- Ca2NI (space group P63/mmc): DFT (r2SCAN) net moment 0.00 μB/atom
- orthorhombic Ni14PtZn (space group Amm2): DFT (r2SCAN) net moment 0.61 μB/atom
- triclinic In2TeS5 (space group P-1): HSE06+D3 net moment 0.00 μB/atom
- Cs2PtIr2Te6 (space group P-31m): r2SCAN+rVV10 net moment 0.00 μB/atom
- cubic La2NiMnO6 (space group Fm-3m): r2SCAN+U net moment 0.50 μB/atom; vs expt.: La2NiMnO6 (P21/c): saturation moment per atom = 0.424 μB (polycrystal, magnetisation at 5 K and 5 T)
- orthorhombic Ti11Ni4Zn9 (space group Cmmm): DFT (r2SCAN) net moment 0.25 μB/atom
- PdRuF6 (space group R-3): DFT (r2SCAN) (remark: doubtful: two programs disagree under PBEsol) net moment 0.00 μB/atom
- hexagonal Fe3Sn (space group P6_3/mmc), (10-10)-plane biaxial strain: +1%, cell clamped out of plane: TM net moment 1.73 μB/atom; vs expt.: Fe3Sn (P63/mmc): net moment = 1.7 μB/atom (at 2 K, by SQUID magnetometry, on a single crystal)
- Lu4O5 (space group I212121): r2SCAN+rVV10 net moment 0.00 μB/atom
- tetragonal Zr4PdGe (space group P4/mcc): DFT (r2SCAN) net moment 0.00 μB/atom
- orthorhombic CaCePd2As2 (space group Pmma): BEEF-vdW net moment 0.09 μB/atom
- cubic TiTaFeCo (space group F-43m), under biaxial strain of -2% in the (001) plane: LDA (VWN) net moment 0.18 μB/atom
- La6CuZn5 (space group Immm): DFT (r2SCAN) net moment 0.00 μB/atom
- tetragonal Ag22Cd17S8 (space group P-4m2): r2SCAN+rVV10 net moment 0.00 μB/atom
- HfMnIr2 (space group Fm-3m): AM05 net moment 1.21 μB/atom
- tetragonal Al2WN4 (space group I-4): r2SCAN+rVV10 net moment 0.00 μB/atom